Calculated properties

LaNiCuGe2 [P4/nmm] by DFT-r2SCAN => total magnetic moment per atom 0.00 Bohr magnetons per atom
Cd3O2S [#9] by r2SCAN + SOC (remark: The undoped crystal's own electrons and holes change the coefficient by 10 μV/K or more up to 10¹⁹ per cm³ at 600 K and up to 10²⁰ at 900 K, and the second set's often at heavier doping and lower temperature too. Those values, of which some even have their sign reversed, hang on the gap, and on giving electrons and holes the same relaxation time. r2SCAN usually makes a gap too narrow. HSE06 gives these bands a gap of 1.14 eV) => undoped electrical conductivity over relaxation time along the best-conducting direction at room temperature 0.00064 ×10¹⁸ per Ω m s, undoped electrical conductivity over relaxation time along the best-conducting direction at 600 K 0.11 ×10¹⁸ per Ω m s, undoped electrical conductivity over relaxation time along the best-conducting direction at 900 K 0.71 ×10¹⁸ per Ω m s, undoped electrical conductivity over relaxation time along the second principal axis at room temperature 0.00049 ×10¹⁸ per Ω m s, undoped electrical conductivity over relaxation time along the second principal axis at 600 K 0.090 ×10¹⁸ per Ω m s, undoped electrical conductivity over relaxation time along the second principal axis at 900 K 0.63 ×10¹⁸ per Ω m s
Mg2RuSn [P63/mmc] by DFT-r2SCAN => elastic constant C11 181 GPa, elastic constant C12 105 GPa, elastic constant C13 41.0 GPa, elastic constant C33 123 GPa, elastic constant C44 31.6 GPa
C3Fe2La [#63] by DFT-r2SCAN => heat of formation -0.02 eV atom⁻¹
LaNaO6Se2 [#14] by DFT-r2SCAN => elastic constant C44 27.6 GPa, elastic constant C55 33.2 GPa, elastic constant C66 21.9 GPa, elastic constant C15 -7.0 GPa, elastic constant C25 -3.0 GPa, elastic constant C35 -5.2 GPa
Ag5In2Mg2 [#38] by DFT-r2SCAN => plasma energy 6.30 eV, rms band velocity at the Fermi level 13.0 ×10⁵ m/s, ρ·λ 16.4 ×10⁻¹⁶ Ω m², minimum unscreened plasma frequency 5.22 eV, largest intraband plasma frequency 6.78 eV, figure of merit ρλ along the optimal transport axis 14.4 ×10⁻¹⁶ Ω m²
VRh2Ir [Ama2] by DFT-r2SCAN (remark: metallic, and in good metals electrons carry most of the heat) => electronic thermal conductivity κ_e at room temperature estimated using the Wiedemann-Franz law 58 W/(m K), bulk modulus divided by modulus of rigidity 1.90, longitudinal sound velocity 6.11 km s⁻¹, transverse sound velocity 3.40 km s⁻¹, v_m 3.79 km s⁻¹, Debye temperature 473 K, minimum lattice thermal conductivity κ_min 1.3 W/(m K)
Ba2GdPuO6 [Fm-3m] by r2SCAN+U => modulus of the Gd atomic spin moment with SO coupling 6.79 μ_B, modulus of the Pu atomic spin moment with SO coupling 2.58 μ_B
C3OZr4 [#166] by DFT-r2SCAN => heat of formation -1.54 eV atom⁻¹
ordered Sb2Se0.75S2.25 [#2], Sb-site Sn, site 2i at 0.14 0.82 0.53 by r2SCAN+rVV10 with HSE06 band edges => transition level (+1/-1) above E_v 0.57 eV, transition level (+1/-1) below E_c 1.11 eV
GaAmO3 [P63/mmc] by DFT-r2SCAN => computed band gap 0.46 eV
AtNaO6Pt [#149] by DFT-r2SCAN => energy above the ground-state hull 71 meV/atom, crystallographic density D_x 7.01 g/cc, ΔH_f (incl. SOC) -0.593 eV atom⁻¹
CuScS2 [C2/m] by r2SCAN + SOC => spin splitting of the valence band 0.00 meV, linear-in-k valence-band spin-splitting parameter 0.00 eV Å, SOC-induced conduction-band spin splitting 0.00 meV, spin-splitting coefficient α for conduction electrons 0.00 eV Å
(001) MnNi5Zn6 surface [#71], 16.9 Å film by DFT-HSE06 => electron work function 4.29 eV
HfPt4Sb4Ti2 [#121], at 600 K by DFT-r2SCAN => lattice thermal conductivity along the a axis 4.7 W/(m K), phonon thermal conductivity along b 4.7 W/(m K), κ_ph ∥ c 4.7 W/(m K)
Ag2CuMg4 [#166] by DFT-PBEsol => mean atomic volume 18.7 Å^3/atom
AlB2Mn2 MAB phase [#65], +2.4% biaxial strain in the (100) plane by DFT-HSE06 (remark: doubtful: the cells may be in different spin or electronic states, so their differences needn't come from the stated change) => mean atomic volume 9.1 Å^3/atom; vs measured: unstrained AlB2Mn2 (Cmmm): volume 9.35 Å³/atom (diffraction)
Fe2FrS3 [#63] by DFT-HSE06 => computed smallest direct gap 2.48 eV, computed band gap with SOC 2.47 eV
Au3Ca2La [#11] by DFT-r2SCAN => total magnetic moment per atom 0.00 Bohr magnetons per atom
MoSi2-type PdTi2 by DFT-PBEsol => wavenumber of the lowest-lying optical phonon at the Brillouin zone centre (negative if imaginary) 157.1 cm^-1
MoO6TeZn [#18] by r2SCAN+rVV10 => EFG tensor eigenvalue V_zz for Zn -3.15 ×10²¹ V/m², asymmetry parameter η of the Zn EFG tensor 0.70, absolute value of the nuclear quadrupole coupling constant of zinc 9.30 MHz, position of the highest-frequency peak in the zinc NQR spectrum 2.59 MHz, EFG tensor eigenvalue V_zz for Mo -9.60 ×10²¹ V/m², asymmetry parameter η of the Mo EFG tensor 0.60
GaSc [#65] by DFT-r2SCAN => product of resistivity and electron mean free path along the least favourable axis 23.4 ×10⁻¹⁶ Ω m²
Ccce AuSn4(110) on I41/a ZrGeO4(112) by r2SCAN+rVV10 => minimum atom–atom distance between film and substrate 2.13 Å, interface dipole potential step ΔV -1.23 eV
Si0.9375Ge0.0625/Si0.8125Ge0.1875 on Si0.75Ge0.25(001) by HSE06 + SOC => conduction band offset ΔE_c (positive if lower in the first layer) 0.0984 eV, valence band offset ΔE_v (positive if lower in the second layer) -0.0691 eV, computed E_g(first layer) 0.978 eV, computed E_g(second layer) 1.01 eV
M'-GdO4Ta by DFT-r2SCAN => stabilisation energy of spiral magnetic order with respect to the lowest-energy collinear order 0.0 meV per magnetic atom, angle away from parallel or antiparallel alignment for the spiral's nearest rotating spins 0.00 deg, twist rate of the spin spiral 0 ° per nm
amorphous SnO2, O vacancy by DFT-HSE06 (remark: this method failed its lab check; a learned potential made the glass; often metastable) => standard deviation of the (+2/0) charge transition level above the VBM across sites 0.23 eV
Ag3BO3 [#194] by r2SCAN+rVV10 => 4d orbital population per Ag atom (occupied states) 9.8, occupied Ag 4d band centre relative to E_F -2.71 eV, 2p orbital population per B atom (occupied states) 1.1, occupied B 2p band centre relative to E_F -5.74 eV, 2p orbital population per O atom (occupied states) 5.0, occupied O 2p band centre relative to E_F -4.16 eV
Mo2SnPb3 [Fmm2] by r2SCAN+SOC => mean atomic volume 22.1 Å^3/atom
B6P [#166], P-site C, in the growth that favours it most by r2SCAN with HSE06 band edges => energy of formation for net charge 0 with the electron chemical potential at the VBM 2.01 eV, energy of formation for net charge -1 with the electron chemical potential at the VBM 2.15 eV
2H-MoSSe [#186], Mo vacancy by DFT-HSE06 => acceptor level (0/-1) above E_v 0.40 eV, acceptor level (0/-1) below E_c 0.96 eV, double acceptor level (-1/-2) above E_v 1.06 eV, double acceptor level (-1/-2) below E_c 0.30 eV
RbKSnO3 [C2/c] by DFT-r2SCAN => energy above the ground-state hull 0.0 meV/atom, cohesive energy 4.00 eV atom⁻¹, crystallographic density D_x 4.32 g/cc, ΔH_f (incl. SOC) -1.768 eV atom⁻¹
La5PtSb2 [#55] by r2SCAN+rVV10 => average Bader volume per La atom 26.5 Å3, average Bader volume per Pt atom 37.1 Å3, average Bader volume per Sb atom 41.5 Å3